Simulation summary

Task: estimate the r²SCAN result for tetragonal Ag2 Ba1 Se2 (I4/mmm).
Answer: entropy at 298.15 K 244.25 J/(mol K)

Q: What does r²SCAN give for Sr2SSe (R-3m)?
A: The entropy at 298.15 K is 148.24 J/(mol K).

Q: What does PBEsol give for trigonal ordered In0.5Al0.5Sb (P3m1)?
A: The entropy at 298.15 K is 78.28 J/(mol K).

Task: estimate the PBEsol result for Ga2BSb3 (P3m1).
Answer: entropy at 298.15 K 200.28 J/(mol K)

Q: What does PBEsol give for rhombohedral H2 Hf1 S1 (R3m)?
A: The entropy at 298.15 K is 56.88 J/(mol K).

Q: What does PBEsol give for In2AsSb (P3m1)?
A: The entropy at 298.15 K is 169.36 J/(mol K).

Task: estimate the PET-OMAD-S (machine-learned potential) result for hexagonal Na1 P1 Sr1 (P-62m).
Answer: entropy at 298.15 K 103.74 J/(mol K)

Q: What does r²SCAN give for hexagonal Au1 Ca1 P1 (P6_3/mmc)?
A: The entropy at 298.15 K is 110.04 J/(mol K).

Q: What does PBEsol give for PbSn2Se3 (P-3m1)?
A: The entropy at 298.15 K is 290.10 J/(mol K).

Task: estimate the PBEsol result for hexagonal ordered Si0.5Ge0.5 (P-6m2).
Answer: entropy at 298.15 K 25.89 J/(mol K)

Q: What does PET-OMAD-S (machine-learned potential) give for hexagonal B1 Os1 (P-6m2)?
A: The entropy at 298.15 K is 36.74 J/(mol K).

Task: estimate the r²SCAN result for W2IrRh (P4/mmm).
Answer: entropy at 298.15 K 138.96 J/(mol K)

Q: What does PBEsol give for rhombohedral ordered Ba0.5Ca0.5S (R-3m)?
A: The entropy at 298.15 K is 67.84 J/(mol K).

Task: estimate the r²SCAN result for AuAg (R-3m).
Answer: entropy at 298.15 K 92.96 J/(mol K)

Task: estimate the r²SCAN result for rhombohedral Cu1 P1 S1 Si1 (R3m).
Answer: entropy at 298.15 K 95.12 J/(mol K)

Task: estimate the PBEsol result for hexagonal O1 Sr1 (P6_3/mmc).
Answer: entropy at 298.15 K 54.12 J/(mol K)
Measurements on O1 Sr1 (Fm-3m) find a standard entropy of 54.4 J/(mol K) (298.15 K, evaluated compilation).